| Compound | Space group | Method | Remark | Bulk/shear modulus ratio | Speed of longitudinal sound waves [km s⁻¹] | v_t [km s⁻¹] | Mean acoustic wave velocity [km s⁻¹] | Debye temperature T_D [K] | Glass limit of κ_lat [W/(m K)] | measured |
|---|---|---|---|---|---|---|---|---|---|---|
| alpha-iron disilicide | - | DFT (r2SCAN) | metallic, and in good metals electrons carry most of the heat | 1.40 | 8.71 | 5.26 | 5.82 | 751 | 2.0 | FeSi2 (Cmce): mean speed of sound = 5.663 km/s (average sound velocity), Debye temperature = 630 K (0 K, calorimetric, heat capacity) |
| ScHf2P | Cmcm | DFT (r2SCAN) | metallic, and in good metals electrons carry most of the heat | 1.78 | 4.73 | 2.68 | 2.98 | 329 | 0.77 | - |
| NiMnSbO6 | P-31c | r2SCAN+U | metallic, and in good metals electrons carry most of the heat | 2.32 | 6.55 | 3.42 | 3.83 | 522 | 1.6 | - |
| trigonal MnO₅Zn₄ | P3m1 | r2SCAN+U | - | 3.76 | 5.94 | 2.63 | 2.97 | 385 | 1.2 | - |
| monoclinic Al₃Mg₂Pd₂ | C2/m | DFT (r2SCAN) | metallic, and in good metals electrons carry most of the heat | 1.79 | 5.85 | 3.31 | 3.68 | 425 | 1.0 | - |
| hexagonal Ge₄Rh₆Sm | P6̄m2 | DFT (r2SCAN) | metallic, and in good metals electrons carry most of the heat | 2.33 | 5.46 | 2.85 | 3.19 | 381 | 1.0 | - |
| monoclinic BaH₂O₄Sn₂ | P2₁/m | r2SCAN+rVV10 | - | 2.48 | 3.18 | 1.63 | 1.82 | 214 | 0.56 | - |
| Rb3Sn2(SO4)2Cl3 | C2/m | DFT (r2SCAN) | - | 1.91 | 3.24 | 1.80 | 2.00 | 215 | 0.49 | - |
| orthorhombic C₂H₃N (acetonitrile) | Cmc2₁ | r2SCAN+rVV10 | - | 1.62 | 4.34 | 2.52 | 2.80 | 395 | 1.2 | - |
| orthorhombic Nb₂Ta₃W | Imma | DFT (r2SCAN) | metallic, and in good metals electrons carry most of the heat | 3.52 | 4.47 | 2.03 | 2.29 | 262 | 0.70 | - |
| YScAu2Ga2 | P-3m1 | DFT (r2SCAN) | metallic, and in good metals electrons carry most of the heat | 1.85 | 4.38 | 2.45 | 2.73 | 302 | 0.71 | - |
| orthorhombic CPSc₃ | Cmcm | DFT (r2SCAN) | metallic, and in good metals electrons carry most of the heat | 1.49 | 7.81 | 4.65 | 5.15 | 601 | 1.5 | - |
| Nowotny–Juza AsCdLi | - | DFT (r2SCAN) | - | 1.55 | 4.33 | 2.55 | 2.82 | 307 | 0.70 | - |
| LuAlO3 | P63/mmc | DFT (r2SCAN) | - | 2.02 | 6.72 | 3.67 | 4.09 | 543 | 1.6 | - |
| tetragonal Ir₂LaZn₄ | P4₂/mnm | DFT (r2SCAN) | metallic, and in good metals electrons carry most of the heat | 4.69 | 3.78 | 1.54 | 1.74 | 201 | 0.57 | - |
| johachidolite (AlB₃CaO₇) | - | DFT (r2SCAN) | - | 1.53 | 10.4 | 6.13 | 6.79 | 991 | 3.0 | - |
| Ti5In4Ga | P4/mmm | DFT (r2SCAN) | metallic, and in good metals electrons carry most of the heat | 1.64 | 5.14 | 2.98 | 3.31 | 373 | 0.89 | - |
| Ti3NiIr2InAl2 | Amm2 | DFT (r2SCAN) | metallic, and in good metals electrons carry most of the heat | 1.98 | 5.68 | 3.12 | 3.48 | 418 | 1.1 | - |
| orthorhombic Ga₄Mg₄Sr₃ | Immm | DFT (r2SCAN) | metallic, and in good metals electrons carry most of the heat | 1.54 | 4.42 | 2.60 | 2.89 | 291 | 0.61 | - |
| monoclinic CrPS₂Se₂ | C2/m | r2SCAN+rVV10 | - | 1.58 | 3.83 | 2.25 | 2.49 | 265 | 0.59 | - |
| Ca3Mg4 | I4/mmm | DFT (r2SCAN) | metallic, and in good metals electrons carry most of the heat | 1.50 | 5.50 | 3.27 | 3.62 | 346 | 0.69 | - |
| hexagonal GaSiSr | P6₃/mmc | DFT (r2SCAN) | metallic, and in good metals electrons carry most of the heat | 1.27 | 5.24 | 3.25 | 3.58 | 370 | 0.79 | - |
| triclinic Cu₄Ni₇Zn | P1̄ | DFT (r2SCAN) | metallic, and in good metals electrons carry most of the heat | 2.50 | 5.61 | 2.86 | 3.21 | 430 | 1.3 | - |
| tetragonal F₂LaS₂Y | P4mm | DFT (r2SCAN) | - | 2.09 | 5.78 | 3.13 | 3.49 | 398 | 0.99 | - |
| Co3NiGa4 | P4/mmm | DFT (r2SCAN) | metallic, and in good metals electrons carry most of the heat | 2.21 | 5.63 | 2.99 | 3.35 | 438 | 1.3 | - |
| Rh6ZnP4 | P-6m2 | DFT (r2SCAN) | metallic, and in good metals electrons carry most of the heat | 3.31 | 5.88 | 2.73 | 3.07 | 383 | 1.1 | - |
| RhCu6Au | P4/mmm | DFT (r2SCAN) | metallic, and in good metals electrons carry most of the heat | 3.21 | 4.68 | 2.19 | 2.47 | 316 | 0.93 | - |
| orthorhombic BaKMnO₄ | Pnma | r2SCAN+U | - | 2.30 | 4.49 | 2.35 | 2.63 | 307 | 0.79 | - |
| Ti2FeIr2CuGa2 | P-4m2 | DFT (r2SCAN) | metallic, and in good metals electrons carry most of the heat | 3.05 | 4.95 | 2.36 | 2.66 | 330 | 0.94 | - |
| monoclinic Zn₃(AsO₄)₂ (zinc arsenate) | P2₁/c | DFT (r2SCAN) | - | 2.87 | 5.52 | 2.69 | 3.03 | 391 | 1.1 | - |
| hexagonal DyGaMn | P6̄2m | DFT (r2SCAN) | metallic, and in good metals electrons carry most of the heat | 1.42 | 4.32 | 2.60 | 2.88 | 314 | 0.71 | - |
| tetragonal ordered Hg₀.₅Zn₀.₅S | P4̄m2 | DFT (r2SCAN) | - | 3.03 | 4.01 | 1.92 | 2.16 | 227 | 0.55 | - |